Calculated properties

Within r2SCAN+rVV10, tetragonal Hg4MgTe5 [#119] is found to have a calculated smallest direct gap of 0.10 eV.
Within r2SCAN+rVV10, a-(TiO2)0.63(HfO2)0.37 (remark: a learned potential made the glass; this method failed its lab check; its conductivities tend to be low) is found to have an Allen-Feldman thermal conductivity at 100 K of 0.422 W m-1 K-1, an Allen-Feldman thermal conductivity at 150 K of 0.619 W m-1 K-1, an Allen-Feldman thermal conductivity at 200 K of 0.771 W m-1 K-1, an Allen-Feldman thermal conductivity at 250 K of 0.883 W m-1 K-1, an Allen-Feldman thermal conductivity at 400 K of 1.07 W m-1 K-1 and an Allen-Feldman thermal conductivity at 500 K of 1.13 W m-1 K-1.
Within r2SCAN+SOC, triclinic C6H13N3O9S2 [#2] is found to have a VB spin splitting of 0.00 meV, a spin-splitting parameter α of the valence band of 0.00 eV Å, a spin splitting of the conduction band of 0.00 meV and a coefficient α of the linear-in-k spin splitting in the conduction band of 0.00 eV Å.
The (0001) surface of anti-CdI2-type dititanium monoxide (outermost layer half a plane of O, subsurface Ti) was studied in r2SCAN meta-GGA, where its electron work function equals 4.5 eV.
Within r2SCAN+rVV10, monoclinic GeTeSe [#11] is found to have a DOS-weighted average of E − EF over occupied Te 5p states of -3.30 eV, an electron occupation of the 4p subshell per selenium atom of 4.3 and a DOS-weighted average of E − EF over occupied Se 4p states of -3.33 eV.
monoclinic Pa2Li3NaSe6 [#12] was studied in r2SCAN meta-GGA, where its Bader partial charge averaged over Na sites equals 0.85 e, its Bader partial charge averaged over Li sites equals 0.91 e, its Bader partial charge averaged over Pa sites equals 2.09 e and its Bader partial charge averaged over Se sites equals -1.29 e.
Within r2SCAN meta-GGA, orthorhombic Au4CdK2S4 [#72] (at 300 K) is found to have a third- to second-order force ratio F3/F2 in percent at classical thermal displacements of 24, a % of heat-carrying phonon scattering from 4ph processes of 28 and a percentage of κ_lat carried by phonon coherences of 27.
When In0.5Ga0.5N (alloy, wurtzite, P63mc) is measured, the band gap is 1.75 eV (film, 295 K, optical absorption). Within B3PW91, tetragonal GaInN2 [#115] is found to have a calculated lowest direct band-gap energy E_dir of 1.698 eV.
Within r2SCAN+rVV10, the (010) surface of γ-SeO2 [Pmc21] (ending in half a plane of O over Se (out of SeO), O (out of SeO), O, half a plane of O and Se) is found to have a vertical relaxation of surface oxygen (negative towards the centre of the slab) of 0.17 Å.
monoclinic TaCu3TeSe2S [#8] was studied in ensemble Monte Carlo (on r2SCAN's valleys corrected by HSE06), where its percentage fall in electron velocity from its maximum on doubling the field equals 8 %, its peak drift velocity vp of electrons equals 0.30 10⁷ cm/s, its field E at which electron vd reaches 90% of v_max equals 48 kV/cm, its MC-simulated electron mobility μn along the applied field equals 110 cm²/Vs, its average carrier energy for electrons under a 100 kV/cm applied field equals 0.114 eV and its mean electron velocity over the first 50 nm of travel (E = 100 kV/cm) equals 0.32 10⁷ cm/s.
Within revPBE+D3, tetragonal Pd2EuSi2 [#139] (remark: the same as without the splitting, since it is a metal in revPBE+D3) is found to have a highest vibrational frequency at Γ including longitudinal-transverse optical splitting of 415 cm⁻¹.
Within r2SCAN meta-GGA, tetragonal AlMn4NbTi2 [#123] is found to have a theoretical density of 6.39 g cm⁻³, a cohesive energy Ec of 4.18 eV per atom and a DOS(EF) of 0.84 per eV per atom.